Computed values

| crystal | symmetry | system | measured | functional | calculated band gap [eV] |
|---|---|---|---|---|---|
| ordered Hf0.5Ti1.5N | Pmn2_1, No. 31 | -2.4% biaxial strain in the (001) plane | - | WC | 0.00 |
| InSnBr3 | R3c, No. 161 | - | - | HSE06 | 3.24 |
| KCuZnHfSe4 | Ama2 | - | - | HSE06 | 2.69 |
| YBiCl6 | Amm2, No. 38 | - | - | r²SCAN+rVV10 | 3.43 |
| NaGe3P3 | Pmc2_1, No. 26 | - | optical gap 2.06 eV (at an unstated temperature, by diffuse reflectance) | an optimally tuned hybrid with spin-orbit coupling | 1.92 |
| 1T-ZrS2 | P-3m1, No. 164 | - | band gap 1.7 eV | r²SCAN+rVV10 | 1.16 |
| wurtz-stannite AgCd2GaS4 | - | - | band gap 2.28 eV (single crystal, 297 K, optical absorption edge) | HSE06@PBE | 2.16 |
| RbSbBr6 | C2/c | - | - | r²SCAN+rVV10 | 1.33 |
| SbB5N6 | Cm, No. 8 | on the lattice of AlB5N6 | - | LAK | 2.51 |
| Sb3Se4Br | C2/m, No. 12 | - | - | HSE06@PBE | 1.23 |
| AgAsSe2 | R-3m, No. 166 | - | AgAsSe2 (rocksalt (B1), Fm-3m): band gap 0.9 eV | HSE06 | 0.36 |
| NaSnAs | P6_3mc, No. 186 | - | band gap 0.65 eV (powder, diffuse reflectance) | r²SCAN+rVV10 | 0.49 |
| ZnSnO3 | Ibam | - | ZnSnO3 (phase not stated): band gap 3.5 eV (1e+20 carriers per cm³) | PBEsol | 1.38 |
| BaLaAuTe3 | Cmcm, No. 63 | - | - | HSE06 | 1.38 |
| Mg2ZnAsP | P2/m, No. 10 | - | - | HSE06 | 1.03 |
| TiWO2(PO4)2 | P4/n, No. 85 | - | - | r²SCAN+rVV10 | 3.15 |
| Rb3TiCl4F2 | I4/mmm, No. 139 | - | - | HSE06 | 3.69 |
| NaLi2Cu3Te3 | Imm2, No. 44 | - | - | DD-r²SCANH with spin-orbit coupling | 1.72 |
| MnAu3 | Pmmn, No. 59 | - | - | r2SCAN | 0.00 |
| NbTe2I2 | P-1 | - | - | HSE06 | 1.14 |
| BaSrBiCl(110) | P4/mmm, No. 123 | 13.2 Å film | - | HSE06 | 0.84 |
| CaHgB4O8 | P-1, No. 2 | - | - | DD-r²SCANH with spin-orbit coupling | 7.29 |
| Ba2AgO2I2 | I4/mmm, No. 139 | - | - | r²SCAN+rVV10 | 0.00 |
| LiBC | P6_3/mmc, No. 194 | +0.5% uniaxial strain along [1-100] | - | HSE06@PBE | 1.63 |
| K2NbSbO6 | I4/mmm, No. 139 | - | - | G0W0 with spin-orbit coupling | 4.08 |
| KNaO | F-43m, No. 216 | at 5 GPa | - | GW (G₀W₀@PBE) | 3.59 |
| ordered AuI0.5Cl0.5 | Amm2, No. 38 | - | - | HSE06 | 2.51 |
| Be2C | Fm-3m, No. 225 | -1.5% biaxial strain in the (001) plane | - | HSE06@PBE | 1.81 |
| PtCu2 | Pnnm, No. 58 | on the lattice of PtGe2 | - | RPBE | 0.00 |
| Cs3VO4 | Imm2, No. 44 | - | - | DD-r²SCANH with spin-orbit coupling | 6.92 |
| vacancy-ordered double perovskite Cs2TeI6 | - | at 0.5 GPa | Cs2TeI6 (Fm-3m) at ambient pressure: optical gap 1.59 eV (UV-vis reflectance) | PBEsol | 1.04 |
| delafossite CuGaO2 | - | - | band gap 2.55 eV (powder, optical absorption) | B3LYP | 2.86 |